{"compound": "cubic YAg₅", "space_group": "F-43m, no. 216", "method": "r²SCAN", "energy above the hull (EAH) [meV/atom]": 30, "atomization energy per atom [eV/atom]": 3.23, "DOS at EF [per eV per atom]": 0.55, "bare Sommerfeld coefficient [mJ/(mol K²)]": 7.74, "density [g/cm3]": 8.94}
{"compound": "tetragonal TaTiCo₂", "space_group": "P4/mmm, no. 123", "system": "-1.5% uniaxial strain along [001]", "method": "PBEsol+DMFT", "electronic specific heat coefficient Cel/T [mJ/(mol K²)]": 17.024}
{"compound": "tetragonal MgCu₃Al₂", "space_group": "P4/mmm, no. 123", "method": "r²SCAN", "energy above the hull (EAH) [meV/atom]": 65, "atomization energy per atom [eV/atom]": 3.61, "DOS at EF [per eV per atom]": 0.23, "bare Sommerfeld coefficient [mJ/(mol K²)]": 3.24, "density [g/cm3]": 5.47}
{"compound": "La2RuPd", "space_group": "Amm2", "method": "r²SCAN", "energy above the hull (EAH) [meV/atom]": 28, "atomization energy per atom [eV/atom]": 5.08, "DOS at EF [per eV per atom]": 0.43, "bare Sommerfeld coefficient [mJ/(mol K²)]": 4.08, "density [g/cm3]": 8.25}
{"compound": "Sc2SnS5", "space_group": "C2/m", "method": "a learned potential, quasi-harmonic to first order, at constant pressure, without any electrons' part, on a structure that the potential relaxed and DFT didn't", "heat capacity at constant pressure at 300 K by a learned potential [J/(mol K)]": 180.8}
{"compound": "Ni2TiSn", "space_group": "P63/mmc", "method": "r²SCAN", "energy above the hull (EAH) [meV/atom]": 96, "atomization energy per atom [eV/atom]": 4.70, "DOS at EF [per eV per atom]": 0.79, "bare Sommerfeld coefficient [mJ/(mol K²)]": 7.48, "density [g/cm3]": 8.11, "formation energy with SOC [eV/atom]": -0.388, "lab value": "Ni2TiSn (Fm-3m): formation enthalpy = -187 kJ/mol (298 K, direct reaction calorimetry); Ni2TiSn (AlCu2Mn type, Fm-3m): density = 8.35 g/cm³ (powder, X-ray density); Ni2TiSn (Heusler, Fm-3m): Sommerfeld coefficient = 6.88 mJ/(mol K²)"}
{"compound": "monoclinic YFeIn", "space_group": "C2/m, no. 12", "method": "PBEsol+DMFT", "electronic specific heat coefficient Cel/T [mJ/(mol K²)]": 15.282}
{"compound": "orthorhombic HfIn₂", "space_group": "Cmmm, no. 65", "method": "r²SCAN", "energy above the hull (EAH) [meV/atom]": 28, "atomization energy per atom [eV/atom]": 3.94, "DOS at EF [per eV per atom]": 0.33, "bare Sommerfeld coefficient [mJ/(mol K²)]": 2.31, "density [g/cm3]": 10.39, "formation energy with SOC [eV/atom]": -0.229}
{"compound": "monoclinic Mo₅Cr₁₁", "space_group": "Pm, no. 6", "method": "r²SCAN", "energy above the hull (EAH) [meV/atom]": 115, "atomization energy per atom [eV/atom]": 4.04, "DOS at EF [per eV per atom]": 0.22, "bare Sommerfeld coefficient [mJ/(mol K²)]": 8.5, "density [g/cm3]": 7.90}
{"compound": "ScRuCuGa", "space_group": "F-43m", "method": "r²SCAN", "energy above the hull (EAH) [meV/atom]": 109, "atomization energy per atom [eV/atom]": 4.65, "DOS at EF [per eV per atom]": 0.53, "bare Sommerfeld coefficient [mJ/(mol K²)]": 5.04, "density [g/cm3]": 7.89}
{"compound": "amorphous Fe68Zr20Co12", "method": "r²SCAN", "remark": "a learned potential made the glass", "phonon entropy at 300 K [k_B per atom]": 3.78, "phonon zero-point energy [meV/atom]": 33.9}
{"compound": "Zn-doped AuSn (Zn on 2/10 Sn sites)", "method": "r²SCAN", "volumetric change from elements to compound [%]": 3.07, "enthalpy of formation [eV/atom]": -0.1805, "formation energy relative to competing phases [eV/atom]": 0.0178}
{"compound": "tetragonal FeCo₄Al₅", "space_group": "P4/mmm, no. 123", "method": "PBEsol+DMFT", "electronic specific heat coefficient Cel/T [mJ/(mol K²)]": 14.79}
{"compound": "Ag3SnTe2", "space_group": "C2/m", "method": "r2SCAN+rVV10", "energy above the hull (EAH) [meV/atom]": 130, "atomization energy per atom [eV/atom]": 3.01, "DOS at EF [per eV per atom]": 0.07, "bare Sommerfeld coefficient [mJ/(mol K²)]": 0.96, "density [g/cm3]": 7.04, "formation energy with SOC [eV/atom]": -0.002}
{"compound": "orthorhombic Sr₂Ag₅In₅", "space_group": "Pmmm, no. 47", "method": "r²SCAN", "energy above the hull (EAH) [meV/atom]": 26, "atomization energy per atom [eV/atom]": 2.80, "DOS at EF [per eV per atom]": 0.39, "bare Sommerfeld coefficient [mJ/(mol K²)]": 11.0, "density [g/cm3]": 7.47}
{"compound": "cubic HfOS", "space_group": "P2₁3, no. 198", "method": "r²SCAN", "S_vib at 50 K [J/(mol K)]": 4.8, "S_vib at 100 K [J/(mol K)]": 18.0, "S_vib at 200 K [J/(mol K)]": 46.2, "S_vib at 298 K [J/(mol K)]": 69.0, "S_vib at 600 K [J/(mol K)]": 116.1, "S_vib at 1000 K [J/(mol K)]": 153.0}